DFT results

With DFT-r2SCAN, we obtain for ScNi4Ir in F-43m, #216 a Fermi-level density of states g(EF) in the presence of SOC of 1.01 per eV per atom and an E_coh (SOC) of 5.09 eV/atom. With DFT-r2SCAN, we obtain for MgLa2 in Cmcm, #63 (+1% equibiaxial strain in (001)) a longest center-to-vertex distance in the La coordination polyhedron of 4.196 angstrom and a relative change in the (001) interplanar spacing of -0.594 %. Calculations on a random alloy of Sn0.619Si0.381O2 in P42/mnm with DFT-HSE06 yield a calculated band gap of 3.52 eV. With r²SCAN with HSE06 band edges, we obtain for interstitial Mo in Y2MoO3(SeO3)3 in P-1 a number of unpaired spins in charge state +6 of 0.00, a number of unpaired spins in charge state +3 of 1, a number of unpaired spins in charge state +2 of 2, a number of unpaired spins in charge state +1 of 1, a number of unpaired spins in charge state 0 of 2 and a number of unpaired spins in charge state -1 of 1. Calculations on C4H20MnN4Te2 in C2/c, #15 with r²SCAN+rVV10 yield a Mn-projected spin moment magnitude from a calculation with spin-orbit coupling of 4.23 Bohr magnetons. Calculations on K2Co2PaO6 in P1, #1 with r²SCAN+U yield an effective mass of holes at 6° to the a-axis of 1.9 m_0 and an effective hole mass at 18 degrees from the direction perpendicular to the a–c plane of 31 m_0. With r²SCAN+U, we obtain for Ba2FeScO5 in P2_1/m, #11 a Curie–Weiss θ of -34 K. With DFT-r2SCAN, we obtain for Na2Zn2O3 in P2_1/c, #14 an EFG Vzz (Na) of 1.96 ×10²¹ V/m², a ηQ(Na) of 0.30, a Na NQCC (absolute value) of 4.93 MHz, a Na NQR frequency ν_NQR (highest line) of 2.50 MHz, an EFG Vzz (Zn) of 5.27 ×10²¹ V/m² and a ηQ(Zn) of 0.39. Calculations on CaThBr6 in C2/m, #12 with r²SCAN+rVV10 yield a hull distance of 53 meV per atom, a cohesive energy of 4.23 eV/atom, a mass density of 4.42 g/cm3 and a formation energy with SOC of -2.042 eV/atom. Calculations on C10H6Cl6N2Zn in P-4b2, #117 with r²SCAN+rVV10 yield an avg. on-site spring constant k of Zn of 88 N/m, an avg. on-site spring constant k of C of 753 N/m, an avg. on-site spring constant k of N of 630 N/m, an avg. on-site spring constant k of H of 232 N/m and an avg. on-site spring constant k of Cl of 129 N/m. With PET-OMat-S (machine-learned potential), we obtain for indium monoantimonide-IV in Cmcm, #63 a cell volume per atom of 29.4 Å3/atom. In the lab, InSb (F-43m) shows a volume of 33.98 Å³/atom (diffraction). With r²SCAN with spin–orbit coupling, we obtain for mobile electrons in LaBi5O9 in Cm, #8 a maximum PF/τ at room temperature of 6.1 ×10¹⁰ W/(m K² s), a maximum PF/τ at 600 K of 14 ×10¹⁰ W/(m K² s) and a maximum PF/τ at 900 K of 21 ×10¹⁰ W/(m K² s). Calculations on crystalline Sc on amorphous HfO2 with 2 O/nm² between them with DFT-r2SCAN (remark: a learned potential made the glass) yield a metal work function after separation from the dielectric of 3.345 eV and a rigid work of separation of 4.549 J m-2. Calculations on HfTiN2 in R-3m, #166 with DFT-r2SCAN yield a superconducting energy gap of 1.7 meV, a superconducting gap spread of 49 %, a London magnetic penetration depth of 37 nm, a coherence length in the superconducting state of 51 nm, a Sommerfeld constant γ including the electron-phonon factor (1 + λ) of 6.6 mJ/(K² mol of formula units) and a N_↑(EF) + N_↓(EF) of 0.39 per eV per atom. With DFT-PBEsol, we obtain for LaY2CuO6 in Pm, #6 (remark: doubtful) a mean electronic dielectric constant ε∞ of 6.112 and a long-wavelength index of refraction (isotropic average) of 2.472. Calculations on a Sr–W defect pair (Sr_Hf–W_Hf) in monoclinic hafnium dioxide in P2_1/c, #14 with DFT-HSE06 (remark: the host may rearrange around Sr_Hf–W_Hf(+2); the host may rearrange around Sr_Hf(0)) yield a binding energy for Sr_Hf⁰ + W_Hf²⁺ -> (Sr_Hf-W_Hf)²⁺ (> 0 is attractive) of 0.43 eV. With DFT-r2SCAN, we obtain for Ti2Pd3Cu2 in C2/m, #12 an elastic tensor component C44 of 103 GPa, an elastic tensor component C55 of 69.0 GPa, an elastic tensor component C66 of 89.0 GPa, an elastic tensor component C15 of -14.7 GPa, an elastic tensor component C25 of 2.2 GPa and an elastic tensor component C35 of 14.7 GPa. With DFT-r2SCAN, we obtain for K2Zn3F8 in C2/m a bulk elastic modulus of 50 GPa. With DFT-r2SCAN, we obtain for LaYIr2Ga4 in Amm2 a bare intraband plasma frequency ħω_p of 3.67 eV, a minimum Drude plasma frequency over polarization directions of 3.20 eV, a lowest bulk plasmon energy of 14.36 eV, a solar absorptance of an opaque sample of 44 %, a VLT (10 nm film) of 26 % and a width of the photon-energy range with hyperbolic dispersion of 0.00 eV. Calculations on C14H20MnN2O14 in P-1, #2 with r²SCAN+U+rVV10 yield a ⟨V_Bader⟩(N) of 7.0 Å³, a ⟨V_Bader⟩(H) of 3.3 Å³, a ⟨V_Bader⟩(Mn) of 10.3 Å³, a ⟨V_Bader⟩(C) of 9.4 Å³ and a ⟨V_Bader⟩(O) of 17.0 Å³. Calculations on RbGaTe in Cmcm with r²SCAN+rVV10 yield a shortest Ga–Ga bond length of 2.64 angstrom, a shortest Ga–Te distance of 2.82 angstrom and a shortest Rb–Te distance of 3.52 angstrom. With Hartree-Fock, we obtain for Cs2KMoF6 in Fm-3m, #225 a softest optical mode frequency at q = 0 (negative if unstable) of 40.04 cm^-1. Calculations on Nb2TaAl in P4/mmm, #123 with DFT-r2SCAN yield a ΔEf of -0.20 eV/atom. With r²SCAN+rVV10 with HSE06 band edges, we obtain for Fm-3m Ag(110) on F-43m BeTe(110) (remark: this method failed a lab check: a barrier's change between two metals on one substrate) an electron Schottky barrier of 1.44 eV and a hole Schottky barrier of 0.94 eV.